Computed values

## Al₂AuPd₃ [No. 11]
DFT-r2SCAN results
average atomic basin volume of palladium from Bader analysis: 18.6 Å³
average atomic basin volume of gold from Bader analysis: 20.6 Å³
average atomic basin volume of aluminum from Bader analysis: 6.2 Å³

## Zn4TeSe2S [I-42m]
DFT-r2SCAN results
Fröhlich α (electrons): 0.375
polaronic binding energy of a conduction electron: 12 meV
polaronic electron mass: 0.15 m_e
hole–LO-phonon Fröhlich coupling αh: 0.735
Eb (hole polaron): 24 meV
average LO phonon energy: 32 meV

## IrRuFeTi [No. 216]
DFT-r2SCAN results
distance between the nearest iron and ruthenium atoms: 2.63 angstrom
distance between the nearest titanium and iridium atoms: 2.63 angstrom
distance between the nearest titanium and ruthenium atoms: 2.63 angstrom

## SnCdMg₂S₄ [No. 160]
DFT-HSE06 results
V/N: 20.0 Å³/atom

## C₁₁H₁₇F₃N₂O₂ [No. 2]
r2SCAN+rVV10 results
convex hull distance ΔE_hull: 231 meV/atom
cohesive energy of the solid: 4.49 eV/atom
density: 1.44 g/cm^3

## PbRb₃Cl₅ [No. 62]
r2SCAN+rVV10 results
ΔEf: -2.03 eV/atom

## hexagonal GeO₂, pair made of a substitutional Y impurity at the Ge site and a missing O atom
DFT-HSE06 results
remark: a lower state of Y_Ge–v_O(+2) may be missing; Y_Ge can rearrange into a lower defect
E_bind (isolated defects minus complex) for (Y_Ge–V_O)⁺² formed from Y_Ge⁰ + V_O⁺²: 1.86 eV

## ZnSiO₃ [No. 161]
DFT-r2SCAN results
magnetic moment per atom: 0.00 μB per atom

## Pt₃Fe [No. 65]
DFT-r2SCAN results
V/N: 14.7 Å³/atom
measured: Pt3Fe (Pm-3m): volume = 14.42 Å³/atom (diffraction)

## potassium tetrachloropalladate(II) (100) on top of indium phosphide (111)A, lattice match 3
r2SCAN+rVV10 results
work of separation: 0.262 J m-2
closest atomic contact across the interface: 2.95 angstrom
interface dipole: -1.39 eV

## FeCa₂N₃ [No. 15], double counting: following, bands: pbesol, kelvin: 600
PBEsol+DMFT at 600 K results
proportion of states on the magnetic ions at the poorer edge of the DMFT band gap, defined as 0 if the gap is absent or set by a broad band: 0.00 %

## InIBr₄ [No. 15]
r2SCAN+rVV10 shifted to the HSE06 gap results
n(0): 2.01
high-frequency dielectric constant ε∞: 4.04
n at 589 nm: 2.13
Δn(λ → ∞): 0.568
birefringence Δn at 589 nm: 0.724
Abbe no.: 10